DSH predicts that Rb2AcLaSe4 [P2/m] has a calculated smallest valence-to-conduction band gap at the same k-point of 3.940 eV.
r²SCAN gives AgAl4 [#166] a B_0 of 98 GPa.
band alignment in G0W0 (on r2SCAN's bands) predicts that KGaTe2 (110) [#122] has a G₀W₀ minimum band-edge margin for overall water splitting at neutral pH on the lowest-energy surface of 0.30 eV.
HSE06+SOC predicts that In5SnSb3Te [P1] has an undoped σ/τ along the least conducting axis at 300 K of 0.084 ×10¹⁸ per Ω m s, an undoped σ/τ along the least conducting axis at 600 K of 0.55 ×10¹⁸ per Ω m s and an undoped σ/τ along the least conducting axis at 900 K of 1.2 ×10¹⁸ per Ω m s.
r²SCAN gives Be5Te3Se2 [I-4m2] (at 300 K) a lattice thermal conductivity along the a axis within a single 100 nm grain of 18 W/(m·K), an intragrain lattice thermal conductivity along b for a grain size of 100 nm of 18 W/(m·K) and an intragranular κ_lat along the c axis (grain size 100 nm) of 7.9 W/(m·K).
r²SCAN predicts that β-B2O3 has a length of lattice vector a of 7.808 Å, a lattice parameter b of 4.618 Å, a lattice constant c of 4.132 Å, a mass per unit volume of 3.103 g cm⁻³ and an average distance from each atom to its closest neighbor of 1.424 Å. As measured, it has a = 7.803 Å (XRD, on the paper's own axes) and a density of 3.11 g/cm³ (B2O3-II).
r2SCAN+rVV10 predicts that OsO2F3 [Pc] has a conduction-band effective mass 30° off the bc-plane normal of 14 m_0, a conduction-band effective mass along b of 26 m_0 and an electron m* at 8° relative to [10−1] of 29 m_0.
r²SCAN gives Ba2BiZnO5 [#36] a Ba 5p PDOS per atom integrated over occupied states of 5.9, a Ba 5p-band center vs. E_F (occupied states) of -11.83 eV, a Bi 6s PDOS per atom integrated over occupied states of 1.5, a Bi 6s-band center vs. E_F (occupied states) of -9.49 eV, a Bi 6p PDOS per atom integrated over occupied states of 1.3 and a Bi 6p-band center vs. E_F (occupied states) of -4.72 eV.
r2SCAN+rVV10 with HSE06 band edges gives a Te_{I} center in Na2PbI4 [#65] (Wyckoff position 4g (0.24, 0, 0)) a ZPL energy for electron capture by the 0 charge state of 2.61 eV, a Franck–Condon shift for electron capture at charge 0 of 0.44 eV, an average phonon energy for electron capture in charge state 0 of 13 meV, a lower bound to the Huang-Rhys S factor for electron capture at a centre in charge state 0 of 33.2, a classical electron capture barrier ΔE_b (initial charge 0) of 2.72 eV and an emission peak energy for radiative electron capture in charge state 0 of 2.18 eV.
DFT-LDA predicts that AlSiSbN4 [#146] has a CBM effective mass of 0.44 m_0.
r²SCAN gives LiLa2Al3 [#166] a bulk resistivity times mean free path along the axis where the product is largest of 27.4 ×10⁻¹⁶ Ω m².
r²SCAN predicts that HoPd2Ge2 [I4/mmm] has a B_0 of 126 GPa.
HSE gives AgHgPTe4 [#7] a calculated smallest valence-to-conduction band gap at the same k-point of 1.141 eV.
GGA-PBEsol predicts that LiGaSe2 [P-4m2] (remark: doubtful) has an ε_s of 9.0.
r2SCAN+U gives Ag2FeScO4 [#164] an Ag 4d PDOS per atom integrated over occupied states of 9.7, a silver 4d band centre (filled states only, valence band top at zero) of -3.08 eV, a Fe 3d PDOS per atom integrated over occupied states of 5.6, an iron 3d band centre (filled states only, valence band top at zero) of -6.32 eV, a Sc 3d PDOS per atom integrated over occupied states of 1.2 and a scandium 3d band centre (filled states only, valence band top at zero) of -3.47 eV.
r2SCAN+rVV10 with dielectric-dependent hybrid r2SCAN band edges gives AlGaAs2(001) [P-4m2] [zincblende (100)] grown on CuBr(100) [F-43m], lattice match 2 (remark: not checked against measurements) a valence band offset E_v(AlGaAs2) − E_v(CuBr) of 0.21 eV and a conduction band offset E_c(AlGaAs2) − E_c(CuBr) of -0.61 eV.